DFT results

KNbTeO6 [Ima2] / r2SCAN meta-GGA / volume 15.2 A^3/atom
monoclinic Rb2MgPu2S6 [No. 12] / r2SCAN+rVV10 / mean atoms-in-molecules (AIM) charge on Rb 0.82 e / mean atoms-in-molecules (AIM) charge on Mg 1.71 e / mean atoms-in-molecules (AIM) charge on Pu 1.98 e / mean atoms-in-molecules (AIM) charge on S -1.22 e
amorphous O-Hf-Si (16.7 at.% Hf and 16.7 at.% Si, balance O), point defect Fe_i / HSE06 hybrid DFT (remark: this method missed its lab check; a learned potential made the glass; often inside a band) / trap level σ over sites (vertical transition +2 → +3, energies from Ev) 0.35 eV
Ta2O5 (110) (B-type pentoxide type) covered by Re (0001) / r2SCAN+rVV10 with HSE06 band edges / Ec − EF at the interface 1.64 eV
orthorhombic TaNiGe [No. 62] / r2SCAN meta-GGA / interband part of Im ε(ω) at a photon energy of 3 eV 16 / interband part of Im ε(ω) at a photon energy of 5 eV 11
1T'-molybdenum ditelluride / r2SCAN+SOC (remark: The undoped crystal's own electrons and holes change the coefficient by 10 μV/K or more up to 10²⁰ per cm³ at 300 K, up to 10²¹ at 600 K and up to 10²¹ at 900 K, and the second set's often at heavier doping and lower temperature too. Those values, of which some even have their sign reversed, hang on the overlap, and on giving electrons and holes the same relaxation time. r2SCAN can close a real gap. HSE06 gives these bands no gap) / 300 K thermoelectric power (TEP) without doping -17 uV/K / 600 K thermoelectric power (TEP) without doping -12 uV/K / 900 K thermoelectric power (TEP) without doping -4 uV/K
orthorhombic NbAuLi [No. 67] / HSE06 hybrid DFT / volume 16.9 A^3/atom
monoclinic Be3SeTe2 [No. 9] / r2SCAN meta-GGA (remark: doubtful) / electron effective mass m* 0.35 m_e
VF4 [Pmna] / r2SCAN+U+rVV10 / in-plane electron effective mass 21 m_e / electron effective mass mn* (density of states) 23 m_e / electron effective density of states (Nc) at room temperature 2.8e+21 per cm³ / energy difference from the first conduction band to the next with the same spin 0.00 eV / effective mass of a hole (m*h) 10 m_e / hole effective mass parallel to the layers 7.0 m_e
PdSiSe3 [C2/m] / r2SCAN+rVV10 / energy above the convex hull 0.0 meV per atom / cohesive energy Ec 3.93 eV per atom / theoretical density 5.17 g/cc
Ga2Te3 [Cc], interstitial Ga / DD-RSH-CAM / charge-state transition level (3+/+) referenced to the VBM 0.46 eV / charge-state transition level (3+/+) under the CBM 1.03 eV
triclinic Na2ZnPbSn4 [No. 1], temperature: 600, carriers: holes, doping: 19 / r2SCAN meta-GGA / calculated band gap in the presence of spin-orbit coupling 0.28 eV
hexagonal Al5C3N [No. 194] / HSE06 hybrid DFT / calculated Eg (direct) 3.08 eV / calculated band gap in the presence of spin-orbit coupling 2.31 eV; vs experimental value: Al5C3N (alloy, P63/mmc): band gap = 2.2 eV
monoclinic In2TeSe [No. 8], ultrathin sheet, 1 layer / r2SCAN+D3(BJ) / energy of cleavage 0.33 J/m^2
HfTi2C3 [P-3m1] / r2SCAN meta-GGA / shear modulus μ 189 GPa / elastic modulus 453 GPa / Poisson's ratio 0.20 / theoretical density 7.85 g/cc / incompressibility K 253 GPa / universal anisotropic index 0.00
monoclinic La4Pd2Sn5 [No. 12] / r2SCAN meta-GGA / mean atoms-in-molecules (AIM) charge on La 1.41 e / mean atoms-in-molecules (AIM) charge on Pd -0.97 e / mean atoms-in-molecules (AIM) charge on Sn -0.74 e